With DFT-PBE, we obtain for zincblende CdSe (uniaxial [001] strain of +3%) a lowest zone-center optical phonon frequency (negative if imaginary) of 152.9 1/cm.
Calculations on BeZn2S2Se (P3m1) with PET-OMat-S (machine-learned potential) yield a lowest zone-center optical phonon frequency (negative if imaginary) of 54.72 1/cm, a direction-averaged lattice contribution to the thermal conductivity at 300 K of 7.570 W/mK, a lattice thermal conductivity perpendicular to the c axis at 300 K of 8.279 W/mK, a c-axis κ_lat at 300 K of 6.151 W/mK and a mean κ_lat of the monoisotopic crystal at T = 300 K of 7.861 W/mK.
Calculations on GaAlSb2 (P-4m2) with DFT-PBEsol yield a lowest zone-center optical phonon frequency (negative if imaginary) of 56.61 1/cm, a direction-averaged lattice contribution to the thermal conductivity at 300 K of 32.72 W/mK, a lattice thermal conductivity perpendicular to the c axis at 300 K of 33.50 W/mK, a c-axis κ_lat at 300 K of 31.17 W/mK and a mean κ_lat of the monoisotopic crystal at T = 300 K of 33.46 W/mK.
With DFT-PBEsol, we obtain for B2 AlRu (Pm-3m) (+1.5% shear deformation between [110] and [001]) a lowest zone-center optical phonon frequency (negative if imaginary) of 311.4 1/cm, an EPC constant λ of 0.370 and an electronic MFP λ_e (T = 300 K) of 8.760 nm.
Calculations on HfTi2NbN4 (P-6m2) with PET-OMAD-S (machine-learned potential) yield a lowest zone-center optical phonon frequency (negative if imaginary) of 93.45 1/cm.
With PET-OMat-S (machine-learned potential), we obtain for RhCuAg2 (P4/mmm) a lowest zone-center optical phonon frequency (negative if imaginary) of 89.69 1/cm.
With DFT-PBEsol, we obtain for Ga2Y (P6/mmm) (+3.6% equibiaxial strain in (0001)) a lowest zone-center optical phonon frequency (negative if imaginary) of 37.49 1/cm.
With DFT-PBEsol, we obtain for HfGeO4 (Cmmm) (-2.4% equibiaxial strain in (010)) a lowest zone-center optical phonon frequency (negative if imaginary) of 73.33 1/cm, a mean high-frequency relative permittivity of 4.549 and a mean long-wavelength refractive index of 2.133.
With DFT-PBEsol, we obtain for HfTa3C4 (P4/mmm) a lowest zone-center optical phonon frequency (negative if imaginary) of 114.8 1/cm, a ρ_ab (phonon-limited, 300 K) of 20.98 μΩ·cm, a 300 K lattice-scattering resistivity along c of 17.08 μΩ·cm, an EPC constant λ of 0.726 and an electronic MFP λ_e (T = 300 K) of 4.822 nm.
Calculations on antiperovskite Sr3NSb with DFT-PBEsol yield a lowest zone-center optical phonon frequency (negative if imaginary) of 74.26 1/cm, a direction-averaged lattice contribution to the thermal conductivity at 300 K of 2.461 W/mK and a mean κ_lat of the monoisotopic crystal at T = 300 K of 2.467 W/mK.
Calculations on Al2PtRh (P4/mmm) (-2.25% equibiaxial strain in (001)) with DFT-PBE yield a lowest zone-center optical phonon frequency (negative if imaginary) of 87.79 1/cm.
With DFT-PBEsol, we obtain for ordered Cd0.5Zn0.5S0.5Se0.5 (Pmm2) (under an applied pressure of 0.5 GPa) a lowest zone-center optical phonon frequency (negative if imaginary) of 58.38 1/cm.
Calculations on AlCuTi2 (P4/mmm) with DFT-PBEsol yield a lowest zone-center optical phonon frequency (negative if imaginary) of 160.1 1/cm.
Calculations on ordered Mg0.5Cd0.5S (P3m1) (uniaxial [0001] strain of +3%) with DFT-PBEsol yield a lowest zone-center optical phonon frequency (negative if imaginary) of 60.64 1/cm, a direction-averaged lattice contribution to the thermal conductivity at 300 K of 12.55 W/mK, a lattice thermal conductivity perpendicular to the c axis at 300 K of 13.56 W/mK, a c-axis κ_lat at 300 K of 10.53 W/mK and a mean κ_lat of the monoisotopic crystal at T = 300 K of 12.98 W/mK.
With DFT-PBEsol, we obtain for Be2MgN2 (P-3m1) (uniaxial [0001] strain of +1%) a lowest zone-center optical phonon frequency (negative if imaginary) of 314.5 1/cm, a direction-averaged lattice contribution to the thermal conductivity at 300 K of 38.41 W/mK, a lattice thermal conductivity perpendicular to the c axis at 300 K of 44.74 W/mK and a mean κ_lat of the monoisotopic crystal at T = 300 K of 40.23 W/mK.
Calculations on half-Heusler NiScSb (F-43m) (+0.75% equibiaxial strain in (001)) with DFT-PBEsol yield a lowest zone-center optical phonon frequency (negative if imaginary) of 199.6 1/cm, a direction-averaged lattice contribution to the thermal conductivity at 300 K of 13.75 W/mK, a lattice thermal conductivity perpendicular to the c axis at 300 K of 13.56 W/mK, a c-axis κ_lat at 300 K of 14.12 W/mK and a mean κ_lat of the monoisotopic crystal at T = 300 K of 14.18 W/mK. Experiment gives unstrained NiScSb (F-43m) a thermal conductivity of 8.1 W/(m K) (295 K, measured total).
Calculations on GaAl2P2As (Cm) with DFT-PBEsol yield a lowest zone-center optical phonon frequency (negative if imaginary) of 94.41 1/cm, a mean high-frequency relative permittivity of 9.573, a direction-averaged lattice contribution to the thermal conductivity at 300 K of 31.72 W/mK, a mean κ_lat of the monoisotopic crystal at T = 300 K of 32.18 W/mK and a mean long-wavelength refractive index of 3.094.
With MACE-MPA-0 (machine-learned potential), we obtain for Ru2GeTa (P4/mmm) a lowest zone-center optical phonon frequency (negative if imaginary) of 120.6 1/cm.
Calculations on ordered Ta0.5Nb0.5Ag (P4/mmm) with PET-OMAD-S (machine-learned potential) yield a lowest zone-center optical phonon frequency (negative if imaginary) of 89.58 1/cm.
With DFT-PBEsol, we obtain for alpha-AlF3 (remark: doubtful) a lowest zone-center optical phonon frequency (negative if imaginary) of 104.3 1/cm.
With DFT (LDA), we obtain for ordered In0.5Ga0.5S (P-6m2) a lowest zone-center optical phonon frequency (negative if imaginary) of 22.56 1/cm.
Calculations on antifluorite Na2O (uniaxial [001] strain of -1%) with DFT-PBEsol yield a lowest zone-center optical phonon frequency (negative if imaginary) of 238.7 1/cm, a direction-averaged lattice contribution to the thermal conductivity at 300 K of 8.387 W/mK, a lattice thermal conductivity perpendicular to the c axis at 300 K of 8.501 W/mK, a c-axis κ_lat at 300 K of 8.160 W/mK and a mean κ_lat of the monoisotopic crystal at T = 300 K of 8.388 W/mK.
Calculations on ordered W0.5Mo0.5N (P3m1) with DFT-PBEsol yield a lowest zone-center optical phonon frequency (negative if imaginary) of 93.35 1/cm.
Calculations on Au2AgSn (P-6m2) with DFT-PBEsol yield a lowest zone-center optical phonon frequency (negative if imaginary) of 78.00 1/cm.
With PET-OMAD-S (machine-learned potential), we obtain for anatase (TiO2) a lowest zone-center optical phonon frequency (negative if imaginary) of 124.6 1/cm, a direction-averaged lattice contribution to the thermal conductivity at 300 K of 8.681 W/mK, a lattice thermal conductivity perpendicular to the c axis at 300 K of 10.38 W/mK, a c-axis κ_lat at 300 K of 5.275 W/mK and a mean κ_lat of the monoisotopic crystal at T = 300 K of 8.704 W/mK. In experiments on TiO2 (I41/amd), the thermal conductivity is 13.9 W/(m K) (film, 345 nm, in the basal plane, 295 K, beam-offset time-domain thermoreflectance) and the thermal conductivity is 4.3 W/(m K) (film, 345 nm, along c, 295 K, time-domain thermoreflectance). In experiments on TiO2 (anatase, I41/amd), the thermal conductivity is 5.7 W/(m K) (300 nm polycrystalline sputtered film, through-thickness, electrical conductivity below 3 S/m, pulsed light heating thermoreflectance).
Calculations on Ga2AgTi (P-6m2) with DFT-PBEsol yield a lowest zone-center optical phonon frequency (negative if imaginary) of 79.76 1/cm, a ρ_ab (phonon-limited, 300 K) of 22.86 μΩ·cm, a 300 K lattice-scattering resistivity along c of 71.78 μΩ·cm and an EPC constant λ of 0.429.
Calculations on rock-salt LaS (Fm-3m) (-1.6% biaxial strain in the (001) plane) with PET-OMat-S (machine-learned potential) yield a lowest zone-center optical phonon frequency (negative if imaginary) of 245.3 1/cm.
Calculations on Ta2CSi (R-3m) with PET-MAD-S 1.6 (machine-learned potential) yield a lowest zone-center optical phonon frequency (negative if imaginary) of 125.2 1/cm.
With PET-OMAD-S (machine-learned potential), we obtain for Zr2Ta2C3Si (R3m) a lowest zone-center optical phonon frequency (negative if imaginary) of 75.89 1/cm.
Calculations on hcp Cd (P63/mmc) (under an applied pressure of 2 GPa) with DFT-PBEsol yield a lowest zone-center optical phonon frequency (negative if imaginary) of 45.56 1/cm.
Calculations on SbAlN2 (R-3m) with DFT-PBEsol yield a lowest zone-center optical phonon frequency (negative if imaginary) of -105.8 1/cm.
Calculations on ordered Ga0.5Al0.5As (R-3m) with DFT-PBEsol yield a lowest zone-center optical phonon frequency (negative if imaginary) of 93.85 1/cm.